Calculated properties

MS2 predicts that GaAgMgCaSe4 [I-4] (remark: doubtful: it includes the strain energy of another functional's geometry) has an enthalpy of formation of -0.99 eV per atom.
In experiments on WSe2 (P63/mmc), the formation enthalpy is -185.3 kJ/mol (298 K). r2SCAN+rVV10 gives 2H-WSe2 an enthalpy of formation of -0.61 eV per atom.
DFT-r2SCAN gives Sc2Pd4ZnSn [R-3m] an enthalpy of formation of -0.84 eV per atom.
r2SCAN+rVV10 gives C2H10Cl2N2Pt [P4/mnc] an enthalpy of formation of -0.39 eV per atom.
DFT (LDA) predicts that InCu3 [Pm-3m] (remark: doubtful: it includes the strain energy of another functional's geometry) has an enthalpy of formation of 0.03 eV per atom.
DFT-r2SCAN predicts that Pd9Zr2Te [P4/mmm] has an enthalpy of formation of -0.64 eV per atom.
DFT-r2SCAN gives Sn3Ni2Sr3 [C2/m] an enthalpy of formation of -0.51 eV per atom.
LAK predicts that Pt3PdGe8 [Pm-3m] (remark: doubtful: it includes the strain energy of another functional's geometry) has an enthalpy of formation of -0.17 eV per atom.
r2SCAN+U+rVV10 predicts that Zn4CuO5 [I-4] has an enthalpy of formation of -1.44 eV per atom.
r2SCAN+rVV10 gives PbLiK2Br5 [Cmc2_1] an enthalpy of formation of -1.62 eV per atom.
mBEEF gives Mn4NbTi3 [Fmmm] (remark: doubtful: it includes the strain energy of another functional's geometry) an enthalpy of formation of -0.08 eV per atom.
DFT-HSE06 gives Zn5MgS2Se2Te2 [C2] an enthalpy of formation of -0.88 eV per atom.
r2SCAN+rVV10 predicts that SbSe2 [C2/m] (no spin) has an enthalpy of formation of -0.22 eV per atom.
DFT-r2SCAN gives BiBaF7 [Pa-3] an enthalpy of formation of -2.83 eV per atom.
DFT-r2SCAN predicts that Na2Os4O19Se4 [P-1] has an enthalpy of formation of -1.10 eV per atom.
r2SCAN+U+rVV10 gives Cu4Ge3SiO12 [Pmm2] an enthalpy of formation of -1.62 eV per atom.
DFT-r2SCAN gives NbW2B6 [R-3m] an enthalpy of formation of -0.30 eV per atom.
PET-MAD-S 1.6 (machine-learned potential) gives Cs2PbF2I4 [I4/mmm] an enthalpy of formation of -1.58 eV per atom.
DFT-PBEsol gives Nb2MgB6 [P6/mmm] an enthalpy of formation of -0.63 eV per atom.
DFT-PBEsol predicts that Li2GeO3 [Cmc2_1] has an enthalpy of formation of -2.02 eV per atom.
DFT-PBEsol predicts that TaSi [I4_1md] has an enthalpy of formation of -0.18 eV per atom.
DFT-r2SCAN predicts that HfY2Si [P4/mbm] has an enthalpy of formation of -0.45 eV per atom.
r2SCAN+rVV10 predicts that C12H8MoN2O4Zn [P2_1/m] has an enthalpy of formation of -0.41 eV per atom.
PBE0 gives Sr2InNbO6 [P21/c] an enthalpy of formation of -2.72 eV per atom.